Calculated properties

Within r2SCAN meta-GGA, orthorhombic Zn6AgPd5 [Cmmm] is found to have a mean Bader charge on palladium atoms of -0.48 e, a mean Bader charge on silver atoms of -0.19 e and a mean Bader charge on zinc atoms of 0.43 e.
Y2Cu3Ga5 [P-4m2] was studied in r2SCAN meta-GGA, where its formation energy equals -0.51 eV atom⁻¹.
Within r2SCAN meta-GGA, orthorhombic InRhMg3 [Cmcm] is found to have an ε_2 at 3 eV excluding the intraband (Drude) term of 16 and an ε_2 at 5 eV excluding the intraband (Drude) term of 4.5.
Within r2SCAN+rVV10, Nb2Se(001) (C2/m) grown on ZrO2(001) (P4_2/nmc) is found to have a minimum distance across the interface d_min of 2.19 Å and an interfacial dipole of -0.34 eV.
Within r2SCAN+U, triclinic Mn5MgO9F [P1] is found to have a second-order elastic constant C44 of 34.0 GPa, a second-order elastic constant C55 of 89.5 GPa, a second-order elastic constant C66 of 34.7 GPa, a second-order elastic constant C14 of 12.8 GPa, a second-order elastic constant C15 of 7.3 GPa and a second-order elastic constant C16 of 0.1 GPa.
Within DD-r2SCANH, orthorhombic Al8P5As3 [Amm2] (lattice fixed to that of Al8P5Sb3) is found to have a calculated smallest direct gap of 2.546 eV.
The Ga 2p core level of monoclinic Ga3InN4 [Cm] (reference: gallium, in space group 64) was studied in r2SCAN meta-GGA, where its core-level binding energy referenced to the VBM equals 1115.80 eV, its chemical shift of the core level equals -0.60 eV, its initial-state core-level shift equals -2.02 eV and its screening contribution to ΔE_B equals 1.42 eV.
Within r2SCAN meta-GGA, orthorhombic Zn5AgY6 [Cmmm] is found to have a bare intraband plasma frequency ħω_p of 3.46 eV, a lowest principal unscreened plasma frequency of 3.16 eV, a lowest bulk plasmon energy of 12.50 eV, an opaque-surface solar absorptance α_sol of 47 %, a visible light transmittance of a 10 nm film of 30 % and a spectral width of the indefinite-permittivity range of 0.00 eV.
Within DFT (PBEsol), triclinic Be4Cu9Mg8 [P1] is found to have a formation energy of -0.05 eV atom⁻¹.
Within HSE06 hybrid DFT, orthorhombic InBa2SbSe5 [Cmc2_1] (cell and ions relaxed in r2SCAN+rVV10) is found to have a calculated bandgap of 1.48 eV. In experiments on InBa2SbSe5 (Cmc21), the band gap is 1.92 eV (powder).
mackinawite (FeS) was studied in r2SCAN+rVV10, where its shear modulus equals 22 GPa and its modulus of elasticity in tension equals 54 GPa.
The (0001) surface of trigonal FeZn20Cu15S36 [P3m1] was studied in r2SCAN meta-GGA, where its γ_surf equals 0.48 J/m².
monoclinic Sc4AsSe4 [C2/m] (lattice fixed to that of Sc4AsTe4) was studied in r2SCAN meta-GGA, where its Debye temperature from elastic constants equals 289.4 K.
YOsGeSi [P21/m] was studied in r2SCAN meta-GGA, where its EFG V_zz (Si) equals -2.85 ×10²¹ V/m² and its Si-site field-gradient asymmetry parameter equals 0.53.
monoclinic Cr2AlTl2S6 [C2/m] was studied in HSE06 hybrid DFT, where its calculated bandgap equals 0.00 eV.
trigonal B2O3 [P3_2] was studied in r2SCAN meta-GGA, where its electronic contribution to the dielectric constant from r2SCAN equals 2.92.
Within r2SCAN meta-GGA, hexagonal Pt3Ti2Hf3 [P6_3/mcm] is found to have a magnitude of the Ti quadrupole coupling constant of 16.3 MHz and a Ti NQR frequency ν_NQR (highest line) of 3.49 MHz.
orthorhombic Au2O3 [Fdd2] was studied in r2SCAN meta-GGA, where its formation energy relative to the convex hull equals 0.0 meV per atom, its atomisation energy per atom equals 3.22 eV atom⁻¹, its mass density equals 11.08 g/cm³ and its ΔH_f (incl. SOC) equals -0.175 eV atom⁻¹. When Au2O3 (Fdd2) is measured, the density is 10.61 g/cm³ and the formation enthalpy is -13 kJ/mol.
triclinic Mn3Sc5Ca [P1] was studied in r2SCAN meta-GGA, where its maximum local magnetic moment equals 3.57 Bohr magnetons, its magnetisation μ_0M equals 0.00 T, its Fermi-level spin polarization magnitude equals 0.00 % and its energy advantage of parallel spin alignment over the best alternative arrangement equals -220 meV per magnetic atom.
Within r2SCAN meta-GGA, the largely disordered Ba3Be–a-Al2O3 interface, with 4.5 interfacial O atoms per nm² (remark: a learned potential made the glass; this method failed its lab check) is found to have a gate electrode EWF of 3.218 eV.
cubic Sr4SeS3 [Pm-3m] was studied in r2SCAN+rVV10, where its DOS effective mass m_d* of the conduction band equals 1.0 m_0, its effective density of states in the conduction band at 300 K equals 2.5e+19 cm⁻³, its gap to the next-higher conduction band equals 0.00 eV, its m_h equals 0.88 m_0, its hole DOS effective mass equals 1.9 m_0 and its effective density of states in the valence band at 300 K equals 6.8e+19 cm⁻³.
monoclinic PtIrP3S [P2_1] (temperature: 300) was studied in r2SCAN meta-GGA, where its κ_L along the highest-κ direction at 300 K (r2SCAN, BTE) equals 50.32 W/(m K), its isotropic average of the lattice thermal conductivity tensor at 300 K without isotopic disorder (phonon Boltzmann equation, r2SCAN meta-GGA) equals 48.74 W/(m K), its 4ph scattering rate Γ_4ph normalised by the total rate for heat-carrying modes at 300 K (BTE with r2SCAN force constants) equals 2.4 %, its mean free path above which phonons carry half of the heat at 300 K (Boltzmann transport, r²SCAN) equals 270.6 nm, its lattice thermal conductivity κ_a at 300 K from r2SCAN BTE calculations equals 46.36 W/(m K) and its phonon thermal conductivity along b at 300 K from r²SCAN Boltzmann transport calculations equals 50.32 W/(m K).
tetragonal Zn4Ni [I4/m] was studied in r2SCAN meta-GGA, where its CIE 1976 lightness equals 84, its CIE a* equals -1, its CIELAB yellow-blue coordinate b* equals 1 and its CIELAB chroma equals 1.
Within r2SCAN meta-GGA, rhombohedral Bi6OsO12 [R-3] is found to have a formation energy of -1.25 eV atom⁻¹.